As measured, EuB6 (cubic, Pm-3m, 7 atoms per cell) is found to have a cell volume V of 72 Å³.
As measured, Cs3Zr2I9 (Cs3Cr2Cl9 type, P63/mmc, Z = 2, single crystal, X-ray diffraction) is found to have a cell volume V of 1180 Å³.
Mo3C2 (η (hexagonal), P63/mmc, Z = 2, annealed at 2000 C, 40 at.% total C, X-ray diffraction) was studied experimentally, and its cell volume V equals 113 Å³.
Sr3CrN3 (P63/m, 14 atoms per cell, single crystal, single-crystal X-ray diffraction) was studied experimentally, and its cell volume V equals 271 Å³.
As measured, PrAlO3 (rhombohedral, R-3c, hexagonal axes, Z = 6, hexagonal cell) is found to have a cell volume V of 320 Å³.
PbWO4 (I41/a, Z = 4, diffraction) was studied experimentally, and its cell volume V equals 367 Å³.
As measured, Zr3Ga2 (U3Si2 type, P4/mbm, 10 atoms per cell) is found to have a cell volume V of 199 Å³.
CoB3W3 (Cmcm, 28 atoms per cell, diffraction) was studied experimentally, and its cell volume V equals 287 Å³.
As measured, Ba9Rh8O24 (R-3c, hexagonal axes, 246 atoms per cell, diffraction) is found to have a cell volume V of 3660 Å³.
As measured, KAl11O17 (beta alumina, P63/mmc, Z = 2, ideal formula; beta alumina normally has excess cation) is found to have a cell volume V of 616 Å³.
Pt (fcc, Fm-3m, 4 atoms per cell, 293 K) was studied experimentally, and its cell volume V equals 60 Å³.
As measured, La2Rh7 (P63/mmc, 36 atoms per cell, diffraction) is found to have a cell volume V of 635 Å³.
NiH20S2N2O14 (P21/c, 78 atoms per cell, 298 K, diffraction) was studied experimentally, and its cell volume V equals 685 Å³.
As measured, Ag3AsS3 (proustite, R3c, hexagonal axes, 42 atoms per cell) is found to have a cell volume V of 881 Å³.
As measured, SrV3O7 (Pmmn, 22 atoms per cell, 200 K, diffraction) is found to have a cell volume V of 295 Å³.
As measured, K3Ag3As2 (R-3m, hexagonal axes, Z = 3, diffraction) is found to have a cell volume V of 663 Å³.